First-principles data

crystal  space group  system  theory  remark  result  measured
Ti4AlN3 MAX phase  -  substitutional Pb impurity at the Al site, dopant: Pb, 12.5%  HSE06  -  calculated gap between filled and empty levels 0.000 eV  -
HfCo2Zn  P4/mmm  -  r2SCAN  -  quadrupole coupling size (Co) 27.1 MHz; highest NQR line (Co) 5.75 MHz; field gradient Vzz (Zn) 2.95 ×10²¹ V/m²; field gradient's asymmetry (Zn) 0.00; quadrupole coupling size (Zn) 8.71 MHz; highest NQR line (Zn) 2.61 MHz  -
Lu2PtTe  R-3m  -  r2SCAN  -  net moment 0.00 μB per atom  -
wurtzite beryllia  No. 186  +2% (10-10) biaxial strain  HSE06+BSE  -  binding energy of the lowest direct exciton 0.635 eV; energy of the lowest bright exciton 8.525 eV; refractive index at 589 nm with excitons 1.794  unstrained BeO (hexagonal, P63mc): refractive index 1.719 (293 K); unstrained BeO (wurtzite, P63mc): exciton binding energy 175 meV
Au2SbSe  Cm  -  r2SCAN  -  plasma frequency 3.81 eV; rms Fermi velocity 6.92 ×10⁵ m/s; resistivity times mean free path 25.6 ×10⁻¹⁶ Ω m²; lowest plasma frequency 1.57 eV; highest plasma frequency 5.41 eV; resistivity times mean free path along best axis 13.6 ×10⁻¹⁶ Ω m²  -
C12H4O2S5  P-1  -  r2SCAN+rVV10 shifted to the HSE06 gap  -  refractive index at 589 nm (at 4° from a) 1.69; refractive index at 589 nm (at 36° from b) 2.31; refractive index at 589 nm (at 37° from c) 3.17  -
BaRh2Bi2 intermetallic  No. 11  -  r2SCAN+rVV10  -  permittivity at 633 nm (ε1) -4.2; permittivity at 633 nm (ε2) 13  -
Pb4Zr3TiO12  Pm  -  r2SCAN  signs depend on the cell's orientation  Pockels coefficient (r13) 2.12 pm/V; Pockels coefficient (r31) 1.07 pm/V; Pockels coefficient (r23) -0.54 pm/V; Pockels coefficient (r51) -0.04 pm/V  -
Cu6GeWS8  No. 216  -  HSE06  -  calculated band gap with spin-orbit coupling 1.66 eV  -
Ti5V(PO4)6  P1  -  HSE06  -  sizes of the largest moments within atomic spheres (V) 1.51 μB; sizes of the largest moments within atomic spheres (Ti) 0.98 μB  -
w-aluminium nitride  -  substitutional C impurity at the N site neighboring a substitutional Zr impurity at the Al site  r2SCAN  C_N–Zr_Al(+4) may not be converged  transition level above valence band (+4/+3) -0.57 eV  -
akimotoite (magnesium metasilicate)  -  +6.75% shear deformation between [11-20] and [0001]  PBEsol  -  lowest optical phonon at the zone centre (negative if imaginary) 261.4 cm⁻¹  -
Sc2NiPt2Zn intermetallic  No. 72  -  r2SCAN  -  unscreened plasma energy of free electrons 3.19 eV; least unscreened plasma energy over polarisations 2.13 eV; lowest plasmon 11.57 eV; plasmonic quality −ε1/ε2 at 633 nm 0.11; sunlight absorbed by an opaque piece 39 %; daylight through a 10 nm film 19 %  -
CaGd2O4 (calcium gadolinium oxide)  No. 63  -  r2SCAN  -  elastic constant (C11) 262 GPa; elastic constant (C12) 61.4 GPa; elastic constant (C13) 50.6 GPa; elastic constant (C22) 237 GPa; elastic constant (C23) 96.8 GPa; elastic constant (C33) 190 GPa  -
Ca2ZrSnO6  R3  -  HSE06  -  calculated band gap 5.99 eV  -
Mn2ScO6 (manganese scandium oxide)  No. 162  -  r2SCAN+U  -  unscreened plasma energy of free electrons 1.13 eV; least unscreened plasma energy over polarisations 1.07 eV; lowest plasmon 1.09 eV; width of clear window above plasmon 0.00 eV; sunlight absorbed by an opaque piece 78 %; daylight through a 10 nm film 84 %  -
BeBrCl  No. 46  -  r2SCAN  -  r2SCAN gap without the coupling 6.38 eV  -
Ru(0001) coating on CaO(110)  -  -  r2SCAN+rVV10 with HSE06 band edges  -  electron barrier 2.30 eV  -
LiW2O4IBr4  P-1  -  r2SCAN+rVV10  -  shear modulus 11 GPa; Young's modulus 28 GPa  -
Na2PbTeO6  Pnn2  -  r2SCAN  -  distance to the next valence band 0.01 eV  -
magnesium ditantalate (MgTa2O6)  No. 136  -3% (001) biaxial strain  r2SCAN  -  static permittivity 30.3  unstrained MgTa2O6 (P42/mnm): static permittivity 30.3 (ceramic, at microwave frequencies)
BaRh3GeB  No. 63  -  r2SCAN  -  reflectance (450 nm) 47 %; reflectance (550 nm) 49 %; reflectance (633 nm) 50 %; reflectance (650 nm) 51 %  -
ScPaS4 (scandium protactinium sulfide)  No. 12  -  r2SCAN+rVV10  -  layer thickness between outermost nuclei 2.82 Å; layer strain when freed 0.0 %; layer spacing in the crystal 5.82 Å; shortest contact between layers 3.73 Å  -
CsNb4Br11  Pmma  Te on Br's site, site 4j at 0.09 0.5 0.22  r2SCAN+rVV10 with HSE06 band edges  -  zero phonon line (hole capture at charge -1) 0.92 eV; relaxation energy (hole capture at charge -1) 0.28 eV; mean phonon energy (hole capture at charge -1) 20 meV; lower bound on the Huang Rhys factor (hole capture at charge -1) 14.0; classical barrier to nonradiative capture (hole capture at charge -1) 0.37 eV; emission peak if radiative (hole capture at charge -1) 0.64 eV  -
SFWO (Sr2FeWO6)  No. 225  -  LDA+U  -  net moment 0.40 μB per atom  -
melt-quenched amorphous Ge–Te–Se (37 at.% Ge, 38 at.% Te and 25 at.% Se)  -  -  r2SCAN+rVV10  a learned potential made the glass  density 5.030 g/cm³; Young's modulus 21.764 GPa; mean coordination 2.743; mean bond length 2.553 Å; formation energy -0.042 eV/atom  -
W2SnS6 (tungsten tin sulfide)  No. 156  -3% (0001) biaxial strain  r2SCAN+D3(BJ)  -  strain normal to the (0001) plane 1.294 %  -
NaS2  I-42d  Na vacancy, site 8d at 0.27 0.25 0.12, in the growth that favours it most  r2SCAN with HSE06 band edges  further charges may be stable  formation energy with Fermi level at valence band top (charge 0) 0.78 eV; formation energy with Fermi level at valence band top (charge -1) 1.86 eV  -
LaPO4  Cmcm  -  r2SCAN  -  bulk modulus 105 GPa  LaPO4 (P21/c): bulk modulus 117 GPa (polycrystal)
K2AgCdBr6  P21/c  -  r2SCAN+rVV10  -  energy of formation -1.18 eV per atom  -
Ba2LaInTe4 (barium lanthanum indium telluride)  No. 10  -  r2SCAN+rVV10  -  mean Bader charge (Ba) 1.40 e; mean Bader charge (La) 1.74 e; mean Bader charge (In) 0.50 e; mean Bader charge (Te) -1.26 e  -
Cu4Zn8In  I4/mmm  -  r2SCAN  -  resistivity times mean free path along worst axis 13.2 ×10⁻¹⁶ Ω m²  -